Computed values

* ScBiS3 [R3c], +1.6% uniaxial strain along [1-100], other dimensions held: GLLB-SC calculated smallest valence-to-conduction band gap at the same k-point 3.136 eV
* C7H4F2Se [P21/m], at 1 GPa: HSE06+D3 calculated smallest valence-to-conduction band gap at the same k-point 1.996 eV
* Pb5Se2Te4Zn [P3m1]: r2SCAN meta-GGA calculated smallest valence-to-conduction band gap at the same k-point 1.177 eV
* BaMg2O3 [Immm], +1.6% biaxial strain parallel to (100), zero out-of-plane strain: HSE06 hybrid DFT calculated smallest valence-to-conduction band gap at the same k-point 4.791 eV
* WZ AsGa: TPSSh calculated smallest valence-to-conduction band gap at the same k-point 1.156 eV [measured: AsGa (cubic, F-43m): band gap 1.42 eV (direct)]
* Bi2S3 [P2_1/c]: HSE06+D3(BJ) calculated smallest valence-to-conduction band gap at the same k-point 1.168 eV [measured: Bi2S3 (Pnma): smallest direct gap 1.7 eV (electrodeposited film)]
* MgSSeZn [P-4m2], ε_biax = +3% in the (001) plane: r2SCAN0 calculated smallest valence-to-conduction band gap at the same k-point 4.050 eV
* powellite (CaMoO4): ωB97X calculated smallest valence-to-conduction band gap at the same k-point 10.21 eV [measured: band gap 3.79 eV (tetragonal scheelite, powder, UV-vis diffuse reflectance)]